Simulation summary

When ZrNp<sub>2</sub>Na<sub>3</sub>S<sub>6</sub> [C2/m] is calculated with DFT (r2SCAN), the average volume per atom is 23 A^3/atom.

We ran r2SCAN+D4 on S<sub>8</sub>O [Pca2<sub>1</sub>] and found that its average volume per atom is 24 A^3/atom. Measurements on it find a volume of 23.66 Å³/atom (diffraction).

When Pt<sub>15</sub>MnMg<sub>4</sub> [P4/mmm] is calculated with DFT (r2SCAN), the average volume per atom is 15 A^3/atom.

We ran DFT (r2SCAN) on CoMn<sub>5</sub>N<sub>2</sub> [Cmmm] and found that its average volume per atom is 12 A^3/atom.

When AlLa<sub>2</sub>Ca [P4/mmm] is calculated with DFT (r2SCAN), the average volume per atom is 35 A^3/atom.

When AuTa<sub>5</sub> [Cmmm] is calculated with PET-MAD-S 1.6 (machine-learned potential), the average volume per atom is 18 A^3/atom.

When SnZnCa [P6<sub>3</sub>mc] (external pressure of 1.5 GPa) is calculated with hybrid DFT (HSE06), the average volume per atom is 23 A^3/atom. When SnZnCa (P63mc) at ambient pressure is measured, the volume is 23.86 Å³/atom (diffraction).

We ran SevenNet-l3i5+D3(BJ) (machine-learned potential) on Mg<sub>3</sub>ZnS<sub>3</sub>Se [R3m] ((11-20) plane strained biaxially by +1%) and found that its average volume per atom is 23 A^3/atom.